Calculated properties

* Rh(001) on Li2CO3(001) (zabuyelite structure): r2SCAN+rVV10 (remark: this method failed a lab check: a work of adhesion's change between two substrates) work of separation 0.530 J/m², work of adhesion (at most twice the metal's surface energy) 0.526 J/m², contact angle 146 degrees
* YCsGeSe3 [P21/m]: r2SCAN+rVV10 electrons per atom (filled shells, Se 4p) 4.7, band centre from the valence band top (filled shells, Se 4p) -2.13 eV
* α-aluminum arsenate: r²SCAN volume 13.8 Å³/atom; vs lab value: volume = 13.61 Å³/atom (173 K, diffraction)
* Ir4CaGe2 [P42/mnm]: r²SCAN resistivity times mean free path along worst axis 25.8 ×10⁻¹⁶ Ω m²
* K3EuP2O8 [P21/m]: r²SCAN rms displacement along one axis at 298 K (K) 0.117 Å, rms displacement along one axis at 298 K (Eu) 0.081 Å, rms displacement along one axis at 298 K (P) 0.079 Å, rms displacement along one axis at 298 K (O) 0.114 Å
* Sr3UO14Te4 [C2/c]: r²SCAN energy above hull 0.0 meV/atom, cohesive energy 4.93 eV/atom, density 5.30 g/cm³, formation energy with spin-orbit coupling -2.215 eV/atom
* TlNiSc2 [P4/mmm]: PBEsol+DMFT largest lasting moment of a d shell in the paramagnet 0.074 μB, largest instantaneous moment of a d shell 1.013 μB, mass enhancement of the quasiparticles 1.101
* PtAuSb2 [P-3m1]: MS2 density of states within about 0.2 eV of the Fermi level 0.422 states/eV per atom, mean Fermi velocity 6.888 10⁵ m/s